Calculated properties

We ran r²SCAN on CaBe2Ge2-type UCo2P2 and found that its compression modulus is 188 GPa. We ran r²SCAN on Mg3AuGa3Ge2 (space group P-62m) and found that its compression modulus is 73 GPa. When Ti3Re8Al (space group P3m1, no. 156) is calculated with MACE-MPA-0 (machine-learned potential), the compression modulus is 281 GPa. When In2Al5P3As4 (space group R3m, no. 160) is calculated with SevenNet-0 (machine-learned potential), the compression modulus is 65 GPa. When CuMgO2 (space group Cmme, no. 67) is calculated with r2SCAN+U, the compression modulus is 165 GPa. We ran r²SCAN on MnCu5Sn2 (space group P4/mmm, no. 123) and found that its compression modulus is 114 GPa. When TlNi15AlSi7O32 (space group Cm) is calculated with r2SCAN+U, the compression modulus is 212 GPa. We ran r²SCAN on Sr6ON2F3 (space group C2/m, no. 12) and found that its compression modulus is 57 GPa. When Ta (space group Im-3m) is calculated with r²SCAN, the compression modulus is 204 GPa. As measured, it has a bulk modulus of 200 GPa. When Mn2CrO5 (space group P2/c, no. 13) is calculated with r2SCAN+U, the compression modulus is 197 GPa. When MnAlO3 (space group P-1, no. 2) is calculated with r2SCAN+U, the compression modulus is 211 GPa. When YAgGe (space group P-62m, no. 189) is calculated with r²SCAN, the compression modulus is 91 GPa. We ran r²SCAN on La2PdPtZn4 (space group Amm2, no. 38) and found that its compression modulus is 78 GPa. We ran r²SCAN on Li4WO5 (space group I4) and found that its compression modulus is 77 GPa. When SrPtGa3 (space group I4mm, no. 107) is calculated with PET-OMAD-S (machine-learned potential), the compression modulus is 73 GPa. We ran r²SCAN on CaYAg2 (space group P4/mmm, no. 123) and found that its compression modulus is 51 GPa. When Lu3Cu6ScIn2O12 (space group P-31m, no. 162) is calculated with r2SCAN+U, the compression modulus is 137 GPa. We ran r²SCAN on Zr2AuAl2 (space group P4/mbm) and found that its compression modulus is 127 GPa. When LaZnGa (space group P63mc) is calculated with r²SCAN, the compression modulus is 66 GPa. When Ag8OF6 (space group R-3, no. 148) is calculated with r²SCAN, the compression modulus is 78 GPa. When cubic Laves phase CuBe2 is calculated with r²SCAN, the compression modulus is 146 GPa. When double perovskite Ca2CoTeO6 is calculated with r2SCAN+U, the compression modulus is 147 GPa. When Zr3In2Al (space group P4/mmm, no. 123) is calculated with PET-OMat-S (machine-learned potential), the compression modulus is 94 GPa. We ran rVV10 on NaBO2 (space group C2/c, no. 15) and found that its compression modulus is 49 GPa. When SrPt2GaSi (space group P4/nmm, no. 129) is calculated with r²SCAN, the compression modulus is 119 GPa. When CoO2 (space group C2/m, no. 12) is calculated with r2SCAN+U, the compression modulus is 130 GPa. We ran PET-MAD-S 1.6 (machine-learned potential) on ZrTa5Nb4 (space group P4/mmm, no. 123) and found that its compression modulus is 117 GPa. We ran PET-OMat-S (machine-learned potential) on NiAs-type PtSb (space group P63/mmc) and found that its compression modulus is 118 GPa. We ran r²SCAN on SrAg2InGa (space group Imm2, no. 44) and found that its compression modulus is 57 GPa. We ran r²SCAN on Zr3N2S (space group P6_3/mmc, no. 194) and found that its compression modulus is 211 GPa. We ran r2SCAN+rVV10 on La6BiAs5 (space group C2/m, no. 12) and found that its compression modulus is 68 GPa. When La6In2ON (space group Fm-3m, no. 225) is calculated with r2SCAN+rVV10, the compression modulus is 72 GPa.